Simulation summary

a learned potential, quasi-harmonic to first order, at constant pressure, on a structure that the potential relaxed and DFT didn't run on NiF₃ [R3̄] finished: Cp at room temperature (MLIP) = 79.6 J/(mol K)
PBEsol, quasi-harmonic to first order, at constant pressure, with the electrons' part, if any run on YRuB₂ [Pnma] finished: Cp at room temperature (PBEsol) = 79.2 J/(mol K)
r²SCAN, harmonic, at constant volume run on RhBe [Pm3̄m] finished: CV(298 K) from r2SCAN harmonic phonons = 41.2 J/(mol K)
DFT (PBEsol) run on Ga₃P₂N [P3m1] finished: entropy at 298.15 K = 148.98 J/(mol K)
r²SCAN+rVV10, harmonic run on TmTe₂ [P4/nmm] finished: r²SCAN-calculated S_vib at 298 K = 139.5 J/(mol K), lowest r2SCAN phonon frequency at zone-boundary points q = G/2 (negative if imaginary) = 33 cm⁻¹, r2SCAN frequency of the highest-lying Γ phonon before the LO-TO correction = 178 cm⁻¹, first moment of the normalized r2SCAN phonon density of states = 95 cm⁻¹, r2SCAN-calculated energy of zero-point motion = 17.6 meV atom⁻¹, r2SCAN first phonon gap ω_top/ω_bottom (no gap = 1) = 1
PBEsol, harmonic run on Ti6Sb2N [P-3m1] finished: ratio of upper to lower edge frequency of the lowest phonon band gap (PBEsol, 1 if no gap) = 1.09, PBEsol zero-point energy = 42.4 meV atom⁻¹, S_vib (298 K, PBEsol) = 252.9 J/(mol K), PBEsol harmonic phonon heat capacity CV at 298 K = 198.9 J/(mol K)
PBEsol with the coupling to phonons run on LaSi₂ [P6/mmm] finished: Sommerfeld constant γ = 10.95 mJ/(mol K²); vs experiment: LaSi2 (ThSi2 type, I41/amd): Sommerfeld coefficient 6 mJ/(mol K²) (polycrystal)
PBEsol, harmonic run on Na4WO5 [I4] finished: PBEsol zero-point energy = 57.9 meV atom⁻¹, S_vib (298 K, PBEsol) = 227 J/(mol K), PBEsol harmonic phonon heat capacity CV at 298 K = 202 J/(mol K)
DFT (PBEsol) run on VCoSi [F-43m] finished: lowest ω_opt(Γ) (< 0 if imaginary) = 308.7 cm⁻¹, mean coefficient of linear thermal expansion at room temperature = 6.172 10⁻⁶/K, average Grüneisen parameter at room temperature = 1.427, heat capacity at constant pressure (300 K) = 63.66 J/(mol K), entropy at 298.15 K = 59.46 J/(mol K)
PET-OMAD-S (machine-learned potential) run on MgO [Fm3̄m] finished: mean coefficient of linear thermal expansion at room temperature = 11.02 10⁻⁶/K, average Grüneisen parameter at room temperature = 1.615, heat capacity at constant pressure (300 K) = 37.94 J/(mol K), entropy at 298.15 K = 27.70 J/(mol K); vs experiment: linear thermal expansion coefficient 13.5 10⁻⁶/K (approximate), Grüneisen parameter 1.52 (295 K, from measured expansion), heat capacity 38.78 J/(mol K), standard entropy 6.44 cal/(mol K) (periclase, 298 K)
PET-OMAD-S (machine-learned potential) run on ordered K₀.₂₅Na₀.₇₅Cl [Pm3̄m] finished: mean coefficient of linear thermal expansion at room temperature = 44.24 10⁻⁶/K, average Grüneisen parameter at room temperature = 1.870, heat capacity at constant pressure (300 K) = 51.78 J/(mol K), entropy at 298.15 K = 79.34 J/(mol K)
PBEsol, quasi-harmonic to first order, at constant pressure, with the electrons' part, if any run on antiperovskite La3InN [Pm-3m] finished: Cp at room temperature (PBEsol) = 122.0 J/(mol K)
PBEsol+DMFT at 600 K with a fixed double counting, paramagnetic run on cattierite (CoS₂), double counting: fixed, kelvin: 600 finished: band gap of the paramagnetic state from DMFT = 0.0 eV, mass enhancement m*/m from DFT+DMFT = 2.7, coefficient of the T-linear electronic heat capacity per formula unit in DMFT = 17.3 mJ/(mol K²), max. long-lived local moment mz (DMFT, PM phase) = 0.8 μB, largest single-axis instantaneous local moment from dynamical mean-field theory = 1.53 μB; vs experiment: CoS2 (Pa-3): band gap 0 eV (a metal, no gap), Sommerfeld coefficient 25.8 mJ/(mol K²) (single crystal)
PET-OMAD-S (machine-learned potential) run on wurtzite InP [P63mc] finished: entropy at 298.15 K = 65.14 J/(mol K); vs experiment: InP (F-43m): standard entropy 59.8 J/(mol K) (298.15 K, evaluated compilation)
r²SCAN+U, harmonic, at constant volume run on AlTiO₃ [Pnma] finished: CV at 298 K (harmonic, r²SCAN+U) = 86.5 J/(mol K)
DFT (PBEsol) run on AlBNP [R3m] finished: entropy at 298.15 K = 43.28 J/(mol K)